DFT results

At the HSE level, Zn3CdSe2Te2 (Cm, no. 8) (+1.2% biaxial strain in the (001) plane) shows a calculated bandgap of 1.4 eV.
Experimentally, CrCl3 (C2/m) has an optical gap of 3.1 eV (monoclinic layered, optical transmission). At the HSE level, CrCl3 (C2/m) (on the r2SCAN+U+rVV10 structure) shows a calculated bandgap of 3.9 eV.
According to HSE, MnCmGe2O7 (Cmme) has a calculated bandgap of 3.3 eV.
At the r²SCAN+rVV10 level, Li2RbSbI6 (R-3, no. 148) shows a calculated bandgap of 2.9 eV.
At the r²SCAN level, Sn4CuY2 (Amm2, no. 38) shows a calculated bandgap of 0.0 eV.
According to r²SCAN+rVV10, C4H12Cl2CoN20 (P4nc, no. 104) (at 4 GPa) has a calculated bandgap of 1.8 eV.
When Cd0.4Zn0.6Te (alloy, zincblende, F-43m) is measured, the optical gap is 1.7 eV (film, direct, thermally evaporated, annealed at 400 C in Ar, UV-VIS-NIR spectroscopy). According to HSE, Zn3Cd2Te5 (I-4m2, no. 119) has a calculated bandgap of 1.9 eV.
At the r²SCAN level, TaNb2C2 (C2/c) shows a calculated bandgap of 0.0 eV.
According to DD-RSH-CAM, PbRhTiLi (F-43m, no. 216) (-0.5% uniaxial strain along [001]) has a calculated bandgap of 1.2 eV.
At the HSEsol level, FeTiO3 (Amm2, no. 38) (remark: doubtful) shows a calculated bandgap of 1.2 eV.
At the optB88-vdW level, PtNiO4 (P-3m1, no. 164) (-1% uniaxial strain along [0001]) shows a calculated bandgap of 0.3 eV.
At the HSE level, RuXeF7 (P21/c, no. 14) shows a calculated bandgap of 3.6 eV.
According to HSE, Sc3Ni4Zn2 (C2/m) has a calculated bandgap of 0.0 eV.
At the DFT-LDA level, ZnCsAs (P-6m2, no. 187) shows a calculated bandgap of 0.4 eV.
According to HSE, RhFeNa4O6 (C2, no. 5) has a calculated bandgap of 1.1 eV.
At the GGA-PBEsol level, Sr6Te4SSe (C2/m, no. 12) shows a calculated bandgap of 1.6 eV.
According to r²SCAN, Cu2MgLa (R-3m, no. 166) has a calculated bandgap of 0.0 eV.
According to HSE06+D3(BJ), CF4 (C2/c) has a calculated bandgap of 11.6 eV.
At the r²SCAN level, AlGa4As4N (P1, no. 1) shows a calculated bandgap of 1.0 eV.
At the r²SCAN level, Ga3Fe (P2/c, no. 13) shows a calculated bandgap of 0.0 eV.
At the HSE06+D3(BJ) level, Hg3As2I2 (C2/m, no. 12) (at 2 GPa) shows a calculated bandgap of 0.0 eV.
At the HSE level, C32H34B2N4O4 (P-1, no. 2) shows a calculated bandgap of 1.6 eV.
According to evGW0@r²SCAN, CdK4Cl6 (R-3c, no. 167) has a calculated bandgap of 7.2 eV.
According to PBEsol+DMFT, VHfSb (I4/mmm, no. 139) (-0.5% biaxial strain in the (110) plane) has a calculated bandgap of 0.0 eV.
At the HSE level, Ra2Cu2CmNbO8 (P4/mmm, no. 123) shows a calculated bandgap of 2.1 eV.
According to HSE, Zn2OSe (I-42d) has a calculated bandgap of 1.8 eV.
At the r²SCAN level, MgB2O4 (C2/c, no. 15) shows a calculated bandgap of 7.6 eV.
According to r²SCAN+rVV10, AgBSe2 (P-1, no. 2) has a calculated bandgap of 1.8 eV.
According to HSE, BaGa2Si2 (Cmcm) has a calculated bandgap of 0.0 eV.
According to SCAN0, AlBPSb (P3m1, no. 156) (-1% biaxial strain in the (0001) plane) has a calculated bandgap of 2.0 eV.
At the r²SCAN level, Pt3AgP (C2/m) shows a calculated bandgap of 0.0 eV.
According to r²SCAN, AlS (Pnnm, no. 58) has a calculated bandgap of 2.1 eV.